Task: estimate the r2SCAN+rVV10 result for Rh2Cu3 [R-3m, #166].
Answer: net magnetic moment 0.00 μB/atom

Q: What does PBEsol+SOC give for TiBrI2 [Ama2, #40] (remark: doubtful: the k-mesh, or the interpolation on it, may be too coarse)?
A: The net magnetic moment is 0.12 μB/atom.

Q: What does HSEsol give for M-type gadolinium tantalate [C2/c, #15]?
A: The net magnetic moment is 1.17 μB/atom.
In the lab, it shows a saturation moment per atom of 1.147 μB (powder, saturating magnetisation at 2 K and 9 T).

Task: estimate the r2SCAN result for Ti3CN2 [Immm, #71].
Answer: net magnetic moment 0.00 μB/atom

Q: What does r2SCAN+U give for Na2TlPuBr6 [R3, #146]?
A: The net magnetic moment is 0.50 μB/atom.

Q: What does HSE06 give for CsVAs2S7 [C2, #5]?
A: The net magnetic moment is 0.18 μB/atom.

Q: What does r2SCAN give for OsSbTe [P21/c, #14]?
A: The net magnetic moment is 0.00 μB/atom.

Task: estimate the r2SCAN result for ScHf2N [P2/m].
Answer: net magnetic moment 0.00 μB/atom

Q: What does LAK give for BaFeSi4O10 [P4/ncc] (remark: in its own antiferromagnetic order)?
A: The net magnetic moment is 0.00 μB/atom.

Task: estimate the r2SCAN result for Ba4TiRu3O12 [R-3m, #166].
Answer: net magnetic moment 0.00 μB/atom

Q: What does r2SCAN+rVV10 give for Zn2TeS [P-4m2, #115]?
A: The net magnetic moment is 0.00 μB/atom.

Task: estimate the r2SCAN result for BiMgMnO6 [P-1, #2].
Answer: net magnetic moment 0.11 μB/atom

Task: estimate the r2SCAN+U result for Mn2Fe(PO4)3 [C2/c, #15].
Answer: net magnetic moment 0.17 μB/atom

Q: What does r2SCAN give for La3HgN [C2/m, #12]?
A: The net magnetic moment is 0.00 μB/atom.

Q: What does r2SCAN give for V3Fe2N [P4132, #213]?
A: The net magnetic moment is 0.80 μB/atom.

Task: estimate the r2SCAN result for Co2Pd6Cu [Fmmm].
Answer: net magnetic moment 0.65 μB/atom